Simulation summary

Formula; Space group; System; Method; Remark; Result; experimental value
Y3AsTe3; P63/m; -; r2SCAN+rVV10; -; B0 34 GPa; -
ilmenite SnTiO3; -; -; r2SCAN+rVV10; -; "hydrostatic pressure coefficient of the energy gap -168 meV/GPa; calculated band-gap deformation potential dE_g/d ln V 4.17 eV; calculated rate of change of the minimum vertical gap with the natural logarithm of volume 4.35 eV; hydrostatic bulk modulus 24.8 GPa"; bulk modulus = 23 GPa (synchrotron powder diffraction in a diamond anvil cell to 19 GPa)
Al4RhY2Ge2; I4/mmm; -; N12; doubtful: it includes the strain energy of another functional's geometry; ΔEf -0.77 eV atom⁻¹; -
GaPdTeO6; C2/c; -; DFT-r2SCAN; -; "Pd-projected mean phonon frequency 201 cm-1; Ga-projected mean phonon frequency 234 cm-1; Te-projected mean phonon frequency 250 cm-1; O-projected mean phonon frequency 474 cm-1"; -
Y3PTe2; C2/m; -; r2SCAN+rVV10; -; "first-neighbor distance r(Y–P) 2.79 Å; first-neighbor distance r(Y–Te) 3.01 Å"; -
monoclinic zirconia; P21/c; Va_{Zr}-F_{O} pair; DFT-HSE06; F_O–v_Zr can rearrange into a lower defect; "metastable (-1/-2) double acceptor level above the valence band 1.96 eV; metastable (-1/-2) double acceptor level below the conduction band 3.25 eV; metastable (-2/-3) triple acceptor level above the valence band 1.60 eV; metastable (-2/-3) triple acceptor level below the conduction band 3.61 eV"; -
Ga2NiCo; Fm-3m; -; DFT-r2SCAN; -; V/N 11.9 Å3/atom; -
hafnon (hafnium silicate); -; Pd_{Hf} defect, 1 out of 8; DD-r2SCANH; -; "calculated width of the largest electronic gap close to EF 4.327 eV; calculated highest occupied to lowest unoccupied eigenvalue gap 3.252 eV"; undoped HfSiO4 (amorphous): band gap = 6.0 eV
La3Ba5Te8; R-3m; -; r2SCAN+rVV10; -; "L* (CIELAB colour) 44; a* (CIELAB colour) -1; b* coordinate in CIELAB colour space -17; chroma (C*ab) 17"; -
Sc6CuAl5; Cmmm; -; DFT-r2SCAN; -; B0 84 GPa; -
Ca5Cu2Ag; I4/mcm; -; DFT-r2SCAN; -; "second-order elastic constant C11 52.3 GPa; second-order elastic constant C12 21.5 GPa; second-order elastic constant C13 25.4 GPa; second-order elastic constant C33 44.6 GPa; second-order elastic constant C44 16.6 GPa; second-order elastic constant C66 16.7 GPa"; -
Ru4Hf3Sb; R-3m; -; DFT-r2SCAN; -; total spin magnetic moment with spin-orbit coupling 0.93 μB per formula unit; -
Mn2BaSi2O7; C2/c; (110)-oriented surface, O termination above O and O; r2SCAN+U; -; shift of the outer O atoms toward the vacuum, relative to the slab midplane -0.13 Å; -
MgCu2-type Al2Sc; -; -; PBEsol+SOC; -; density of states within about 0.2 eV of the Fermi energy 0.632 states/eV per atom; -
Ta12LiO12; Im-3m; -; DFT-r2SCAN; -; "crystal density 13.03 g/cm³; signed distance to the hull of all other phases (positive above) 104 meV/atom; atomisation energy per atom 7.32 eV atom⁻¹; Fermi-level density of states 0.29 per eV per atom"; -
GaRh2LaGe; I4mm; -; DFT-r2SCAN; -; "average QTAIM charge of La 1.60 e; average QTAIM charge of Rh -0.74 e; average QTAIM charge of Ga 0.07 e; average QTAIM charge of Ge -0.20 e"; -